Computed values

Crystal	Symmetry	Case	Method	Remark	Result	experimental value
tetragonal Ca$_3$GaSn$_{12}$	P4/mmm	-	DFT-r2SCAN	-	mean Ca Bader volume 14.4 Å³; mean Ga Bader volume 21.2 Å³; mean Sn Bader volume 29.8 Å³	-
orthorhombic CBrN	Imm2	-	RPA@r2SCAN	-	E$_{form}$ 0.46 eV per atom	CBrN (Pmmn): formation enthalpy = 33.58 kcal/mol (298 K)
scheelite-type barium molybdate	I4$_1$/a	-	vdW-DF2	-	E$_{form}$ -2.94 eV per atom	formation enthalpy = -1550 kJ/mol (scheelite, tetragonal, powder, 298.15 K, solution calorimetry)
La3ZnAlS7	P63, no. 173	-	DFT-r2SCAN	-	electron polaron coupling constant α 2.36; binding energy of the electron polaron 79 meV; e⁻ polaron eff. mass 2.0 m0; dimensionless Fröhlich hole–phonon coupling constant 2.29; h⁺ polaron binding energy 77 meV; hole polaron effective mass 1.9 m0	-
monoclinic Hf$_2$Mn	C2/m	-	DFT-PBEsol	-	lowest optical phonon frequency at Γ (imaginary shown as negative) 74.00 cm-1	-
cubic TbMg	Pm$\bar{3}$m	-	DFT-r2SCAN	metallic, and in good metals electrons carry most of the heat	Pugh's ratio B/G 1.97; v$_l$ 3.50 km/s; v$_t$ 1.93 km/s; average elastic wave velocity v$_m$ 2.15 km/s; θ$_{Debye}$ 212 K; minimum lattice contribution to the thermal conductivity 0.45 W m⁻¹ K⁻¹	-
rhombohedral sodium niobate	R3m	-	DFT-r2SCAN	-	mass density 4.37 g/cm^3; cohesive energy 5.92 eV per atom	NaNbO3 (orthorhombic, Pbcm): density = 4.55 g/cm³
YMg4Pd5	P4/mmm	-	DFT-r2SCAN	-	E$_{form}$ -0.73 eV per atom	-
xenotime yttrium phosphate	-	self-trapped electron	DFT-r2SCAN	-	trapping energy E$_{trap}$ 0.53 eV; E$_c$ − E$_t$ 1.33 eV; lattice distortion energy 0.80 eV; hopping energy barrier E$_{hop}$ 0.14 eV	-
tetragonal Pu$_2$Hg$_3$Bi$_3$	P$\bar{4}$m2	-	DFT-r2SCAN	-	net magnetic moment μ 0.00 μ_B/atom	-
monoclinic CuAu$_2$Sn$_4$	C2/m	-	DFT-r2SCAN	-	ρλ along the worst axis 13.4 ×10⁻¹⁶ Ω m²	-
rhombohedral Na$_4$Np$_3$VS$_8$	R$\bar{3}$m	-	DFT-r2SCAN	-	magnitude of the Np spin magnetic moment with spin-orbit coupling 3.23 Bohr magnetons; magnitude of the V spin magnetic moment with spin-orbit coupling 2.45 Bohr magnetons; net spin magnetisation including spin-orbit coupling 7.61 μB per formula unit	-